DFT results

r²SCAN run on GaAlN2 [R3m], +2% biaxial strain in the (10-10) plane finished: lowest ω_opt(Γ) (< 0 if imaginary) = 115.5 cm⁻¹, mean electronic dielectric constant ε_∞ = 4.896, direction-averaged n(0) = 2.213; vs lab value: Al0.5Ga0.5N (alloy, P63mc): electronic permittivity 4.4 (film, in the basal plane, infrared ellipsometry)